DFT results

Compound & Space group & Case & Theory & Remark & Result & measured \\
\hline
TaNb₂VTe₈ & P1̄ & - & r2SCAN meta-GGA & the magnetic order is undecided & net magnetic moment 0.16 μB per atom & - \\
Gd2Ti2O7 & Fd-3m & - & r2SCAN meta-GGA & - & bulk modulus 202 GPa & bulk modulus = 176 GPa (high-pressure X-ray diffraction) \\
MgCu₂Se₂ & R3̄m & (112̄0) surface, 7.8 Å thick film & HSE06 hybrid DFT & - & surface ionization energy 5.59 eV & - \\
black dioptase (CuSiO3) & R-3 & (10-11) surface, ending in Cu over 2 O, from the bulk band edges & r2SCAN meta-GGA & - & surface ionization energy 6.62 eV & - \\
AgPb₂O₄ & R3̄m & - & r2SCAN meta-GGA & - & volume 16.2 Å³ per atom & - \\
BaP₄Te₂ & Pnma & - & r²SCAN+rVV10 & - & mean on site force constant (Ba) 48 N/m; mean on site force constant (P) 198 N/m; mean on site force constant (Te) 78 N/m & - \\
W0.619Mo0.381S2 & P63/mmc & random alloy & r²SCAN+rVV10 & - & formation energy -0.95 eV per atom & - \\
Ru₇IrO₁₆ & Immm & - & r2SCAN meta-GGA & - & net magnetic moment 0.03 μB per atom & - \\
Y₂Ni₃AuSi₄ & P4̄m2 & - & r2SCAN meta-GGA & - & electrons per atom (filled shells, Y 4d) 2.3; band centre from the Fermi level (filled shells, Y 4d) -2.92 eV; electrons per atom (filled shells, Ni 3d) 8.9; band centre from the Fermi level (filled shells, Ni 3d) -2.41 eV; electrons per atom (filled shells, Au 5d) 9.5; band centre from the Fermi level (filled shells, Au 5d) -6.05 eV & - \\
barium dititanate & Pnma & - & HSE06 hybrid DFT & - & calculated least direct gap 4.74 eV; calculated band gap with spin-orbit coupling 4.54 eV & BaTi2O5 (C2): optical gap = 3.4 eV (roughly, at an unstated temperature, from the optical absorption edge, on a single crystal) \\
CaO & Pm-3m & - & r²SCAN+rVV10 & - & formation energy -2.82 eV per atom & CaO (lime, Fm-3m): formation enthalpy = -635.09 kJ/mol (298 K, calorimetry) \\
Ti2PdAu3 & P4mm & - & r2SCAN meta-GGA & - & density 13.41 g/cm³; mean distance to the nearest neighbour 2.759 Å; lattice constant a 3.400 Å; lattice constant c 8.497 Å; mean distance from the Ti site to its 10 nearest neighbours 2.793 Å & - \\
Sr₂La₆Cu₃TiO₁₆ & Cmmm & - & r2SCAN meta-GGA & - & calculated least direct gap 1.10 eV & - \\
barium metasilicate & C2/c & holes & r²SCAN + spin-orbit coupling & The holes are so heavy that they may hop rather than move in bands, which the calculation assumes & Seebeck coefficient at 300 K (doping 1e+18 per cm³) 725 μV/K; Seebeck coefficient at 300 K (doping 1e+19 per cm³) 526 μV/K; Seebeck coefficient at 300 K (doping 1e+20 per cm³) 327 μV/K & - \\
Cd₅OS₄ & I4̄m2 & S monovacancy (V_S), 4f site at (0, 0.5, 0.05), at the chemical potential limit giving the lowest defect formation energy & r²SCAN with HSE06 band edges & further charges may be stable & formation energy with Fermi level at valence band top (charge +2) -1.39 eV; formation energy with Fermi level at valence band top (charge 0) 1.18 eV & - \\
Nb5Al3 & Cmmm & - & DFT (PBEsol) & - & lowest optical phonon at the zone centre (negative if imaginary) 147.7 cm⁻¹ & - \\